Values from experiment

Cu2ZnGeSe4 (stannite, I-42m, 16 atoms per cell, 300 K) by measurement -> volume of the conventional unit cell 347.7 Å³, or 21.73 Å³ per atom
Li2MgBr4 (Cmmm, 14 atoms per cell, 318 K, neutron powder diffraction) by measurement -> volume of the conventional unit cell 332.1 Å³, or 23.72 Å³ per atom
SrV3O7 (Pmmn, 22 atoms per cell, 262 K, diffraction) by measurement -> volume of the conventional unit cell 295.9 Å³, or 13.45 Å³ per atom
Mn3TeO6 (trigonal corundum-related, Mg3TeO6 type, R-3, hexagonal axes, Z = 6, 300 K, powder diffraction) by measurement -> volume of the conventional unit cell 726.9 Å³, or 12.11 Å³ per atom
CuBi2O4 (P4/ncc, Z = 4, diffraction) by measurement -> volume of the conventional unit cell 421.1 Å³, or 15.04 Å³ per atom
FeF3 (D0_12, R-3c, hexagonal axes, Z = 6) by measurement -> volume of the conventional unit cell 312 Å³, or 13.00 Å³ per atom
BaO2 (I4/mmm, 6 atoms per cell, diffraction) by measurement -> volume of the conventional unit cell 96.73 Å³, or 16.12 Å³ per atom
C14H6AgN7O3 (Cm, Z = 2, 160 K, diffraction) by measurement -> volume of the conventional unit cell 765.2 Å³, or 12.34 Å³ per atom
CoAs3 (skutterudite, Im-3, 32 atoms per cell, X-ray diffraction) by measurement -> volume of the conventional unit cell 549.2 Å³, or 17.16 Å³ per atom
Li2B2Se5 (C2/c, 36 atoms per cell, diffraction) by measurement -> volume of the conventional unit cell 657.1 Å³, or 18.25 Å³ per atom
NaPb (I41/acd, Z = 32, diffraction) by measurement -> volume of the conventional unit cell 1986 Å³, or 31.04 Å³ per atom
Na2ZrMo3O12 (C2/c, Z = 4, diffraction) by measurement -> volume of the conventional unit cell 906.9 Å³, or 12.60 Å³ per atom